Ac2 Cu1 Mn1 O6 (C2/m, no. 12) | r²SCAN+U | energy above the convex hull: 0.0 meV atom⁻¹ | Fermi-level density of states: 0.11 per eV per atom | Sommerfeld constant without mass enhancement: 2.6 mJ/(mol K²) | calculated density: 9.09 g/cm^3 | energy of formation including the spin-orbit interaction: -2.713 eV per atom
La1 Pd1 Si1 Sn2 (I4mm, no. 107) | PBEsol+DMFT | electronic specific-heat coefficient γ: 3.340 mJ/(mol K²)
K2 Mg5 Pb3 (I4/mmm, no. 139) | r²SCAN | energy above the convex hull: 0.0 meV atom⁻¹ | cohesion energy: 2.10 eV per atom | Fermi-level density of states: 0.34 per eV per atom | Sommerfeld constant without mass enhancement: 8.0 mJ/(mol K²) | calculated density: 4.57 g/cm^3 | energy of formation including the spin-orbit interaction: -0.251 eV per atom
Y3AlN (Pm-3m) | r²SCAN, harmonic | r2SCAN ratio of the top to the bottom of the first phonon gap (1 if gapless): 1.43 | DFT-r2SCAN zero point energy: 39.5 meV atom⁻¹ | vibrational contribution to the entropy at 298 K using the r²SCAN functional: 146.5 J/(mol K)
Ba2 Mo1 O6 Ti1 (Fm-3m, no. 225) | PBEsol+DMFT | electronic specific-heat coefficient γ: 31.02 mJ/(mol K²)
AlB2-type ZrB2 (P6/mmm) | r²SCAN | equilibrium volume at 300 K: 10.39 Å^3/atom | density at 300 K: 6.01 g/cm^3 | bulk modulus K0 in the static approximation: 242 GPa | bulk modulus at 0 K: 236 GPa | bulk modulus at 300 K: 234 GPa | Cp(300 K): 48.9 J/(mol K); vs observed: volume = 10.18 Å³/atom (diffraction), density = 6.09 g/cm³ (hexagonal, from X-rays), bulk modulus = 218 GPa, heat capacity = 12 cal/(mol K) (293 K)
Br9 Li1 Mn2 Rb3 (P-3m1, no. 164) | r²SCAN+U+rVV10 | energy above the convex hull: 22 meV atom⁻¹ | Fermi-level density of states: 0.13 per eV per atom | Sommerfeld constant without mass enhancement: 4.5 mJ/(mol K²) | calculated density: 4.15 g/cm^3
La2 Pd1 Pt3 Sn4 (P-4m2, no. 115) | r²SCAN | energy above the convex hull: 2 meV atom⁻¹ | cohesion energy: 5.17 eV per atom | Fermi-level density of states: 0.51 per eV per atom | Sommerfeld constant without mass enhancement: 11.9 mJ/(mol K²) | calculated density: 10.55 g/cm^3 | energy of formation including the spin-orbit interaction: -0.949 eV per atom
Li1 Rh3 (Imm2, no. 44) | r²SCAN | energy above the convex hull: 0.0 meV atom⁻¹ | cohesion energy: 4.61 eV per atom | Fermi-level density of states: 0.80 per eV per atom | Sommerfeld constant without mass enhancement: 7.52 mJ/(mol K²) | calculated density: 9.91 g/cm^3
Pr2O2Te (praseodymium oxytelluride) (I4/mmm, no. 139) | r²SCAN | vibrational entropy S_vib at T = 50 K: 20.0 J/(mol K) | vibrational entropy S_vib at T = 100 K: 55.5 J/(mol K) | vibrational entropy S_vib at T = 200 K: 111.5 J/(mol K) | vibrational entropy S_vib at T = 298 K: 152.5 J/(mol K) | vibrational entropy S_vib at T = 600 K: 233.5 J/(mol K) | vibrational entropy S_vib at T = 1000 K: 296.0 J/(mol K)
Ga1 Ni2 V1 (I4/mmm, no. 139), (100) facet, t_film = 5.9 Å | PBEsol+DMFT | electronic specific-heat coefficient γ: 22.468 mJ/(mol K²)
Ga1 Mg3 Sc4 (P4/mmm, no. 123) | r²SCAN | energy above the convex hull: 27 meV atom⁻¹ | cohesion energy: 3.21 eV per atom | Fermi-level density of states: 0.71 per eV per atom | Sommerfeld constant without mass enhancement: 13.44 mJ/(mol K²) | calculated density: 3.04 g/cm^3
Ag7 Al2 Zn2 (Imm2, no. 44) | r²SCAN | energy above the convex hull: 49 meV atom⁻¹ | cohesion energy: 2.76 eV per atom | Fermi-level density of states: 0.25 per eV per atom | Sommerfeld constant without mass enhancement: 6.4 mJ/(mol K²) | calculated density: 8.59 g/cm^3
Ba1 Mn2 O5 Pr1 (P4/mmm, no. 123) | r²SCAN+U | energy above the convex hull: 0.0 meV atom⁻¹ | Fermi-level density of states: 0.08 per eV per atom | Sommerfeld constant without mass enhancement: 1.80 mJ/(mol K²) | calculated density: 6.30 g/cm^3 | net moment of the non-4f electrons: 0.00 μB per formula unit
Y2Cu2Ga3 (Cmcm) | r²SCAN | energy above the convex hull: 34 meV atom⁻¹ | cohesion energy: 4.06 eV per atom | Fermi-level density of states: 0.55 per eV per atom | Sommerfeld constant without mass enhancement: 9.17 mJ/(mol K²) | calculated density: 6.56 g/cm^3
Zr5Mn4Al (Pmmm) | r²SCAN | energy above the convex hull: 120 meV atom⁻¹ | cohesion energy: 4.60 eV per atom | Fermi-level density of states: 0.70 per eV per atom | Sommerfeld constant without mass enhancement: 16.6 mJ/(mol K²) | calculated density: 6.17 g/cm^3
amorphous germanium bismuth silicon oxide (Bi/(Ge+Bi+Si) = 0.34, Si/(Ge+Bi+Si) = 0.06) | r²SCAN+rVV10 (remark: a learned potential made the glass) | vibrational entropy (300 K): 2.63 k_B per atom | E_ZPE: 71.3 meV atom⁻¹
ZrSe3 (zirconium triselenide) (P21/m, no. 11) | r²SCAN+rVV10 | Cv(50 K): 33.2 J/(mol K) | Cv(100 K): 66.4 J/(mol K) | Cv(200 K): 88.4 J/(mol K) | Cv(298 K): 94.4 J/(mol K) | Cv(600 K): 98.4 J/(mol K) | Cv(1000 K): 99.2 J/(mol K); vs observed: heat capacity = 102 J/(mol K) (monoclinic quasi-1D ZrSe3, ceramic, 300 K, PPMS calorimetry)
Ag8 La3 Zn3 (C2/m, no. 12) | r²SCAN | energy above the convex hull: 25 meV atom⁻¹ | cohesion energy: 3.06 eV per atom | Fermi-level density of states: 0.56 per eV per atom | Sommerfeld constant without mass enhancement: 18.6 mJ/(mol K²) | calculated density: 8.26 g/cm^3
Rh3 Sn2 Sr1 (P6mm, no. 183) | PBEsol+DMFT | electronic specific-heat coefficient γ: 4.596 mJ/(mol K²)
B2 Ca7 (P4/mmm, no. 123) | PET-OMat, harmonic, on a structure that the potential relaxed and DFT didn't | upper-to-lower edge frequency ratio of the lowest phonon band gap (machine-learning potential, 1 if no gap): 1.08 | vibrational zero-point energy calculated with a machine learning force field: 43.7 meV atom⁻¹ | MLIP vibrational entropy S_vib at 298 K: 311.4 J/(mol K)
Nb3 Pd1 Rh4 (Pmma, no. 51) | r²SCAN | energy above the convex hull: 49 meV atom⁻¹ | cohesion energy: 6.09 eV per atom | Fermi-level density of states: 0.65 per eV per atom | Sommerfeld constant without mass enhancement: 12.32 mJ/(mol K²) | calculated density: 10.88 g/cm^3
Cl6 Cu2 Fr3 (I4/mmm, no. 139) | r²SCAN+rVV10 | energy above the convex hull: 36 meV atom⁻¹ | Fermi-level density of states: 0.13 per eV per atom | Sommerfeld constant without mass enhancement: 3.3 mJ/(mol K²) | calculated density: 5.04 g/cm^3 | energy of formation including the spin-orbit interaction: -1.576 eV per atom
Ag1 Ca1 O4 V1 (Pnma, no. 62) | r²SCAN+U, harmonic | ω_upper/ω_lower of the lowest-lying phonon gap (r2SCAN+U, 1 if none): 1.69 | zero-point energy (r2SCAN+U): 61.8 meV atom⁻¹ | vibrational contribution to the entropy at T = 298 K from r2SCAN with a Hubbard U correction: 173.6 J/(mol K)